{"formula": "cubic cesium lithium fluoride (CsLi3F4)", "sg": "Pm-3m", "xc": "PBE", "volume [Å³ per atom]": 17.2}
{"formula": "cubic TiRhBi intermetallic", "sg": "F-43m", "xc": "r2SCAN", "volume [Å³ per atom]": 20.2}
{"formula": "rhombohedral Li8Pb3 intermetallic", "sg": "R-3m", "xc": "PBE", "volume [Å³ per atom]": 19.2, "expt.": "volume 19.03 Å³/atom (diffraction)"}
{"formula": "cubic antiperovskite K3OI", "case": "6 GPa", "xc": "PBEsol", "volume [Å³ per atom]": 24.3, "expt.": "K3OI (Pm-3m) at ambient pressure: volume 29.49 Å³/atom (diffraction)"}
{"formula": "tetragonal cobalt nickel silicide (CoNiSi2)", "sg": "P4/mmm", "xc": "PET-OMat-S (machine-learned potential)", "volume [Å³ per atom]": 10.9}
{"formula": "2H-silicon carbide", "sg": "P63mc", "case": "biaxially strained by -0.8% in the (0001) plane", "xc": "PBE+D3(BJ)", "volume [Å³ per atom]": 10.3, "expt.": "unstrained SiC (P63mc): volume 10.34 Å³/atom (diffraction)"}
{"formula": "tetragonal Cd2SSe", "sg": "P-4m2", "case": "-1% strain applied along the [001] axis", "xc": "PET-MAD-S 1.6 (machine-learned potential)", "volume [Å³ per atom]": 27.0}
{"formula": "cubic LaIn3 intermetallic", "sg": "Pm-3m", "xc": "PBE", "volume [Å³ per atom]": 27.8}
{"formula": "WMoIrCu", "sg": "Pmm2", "xc": "r2SCAN", "volume [Å³ per atom]": 14.3}
{"formula": "rhombohedral indium aluminum nitride (InAlN2)", "sg": "R3m", "xc": "LDA", "volume [Å³ per atom]": 12.7}
{"formula": "tetragonal beryllium metaphosphate", "sg": "I-42d", "xc": "r2SCAN", "volume [Å³ per atom]": 12.2, "expt.": "BeP2O6 (P21/c): volume 11.51 Å³/atom (diffraction)"}
{"formula": "Ti3C2O", "sg": "P63/mmc", "xc": "r2SCAN", "volume [Å³ per atom]": 10.1}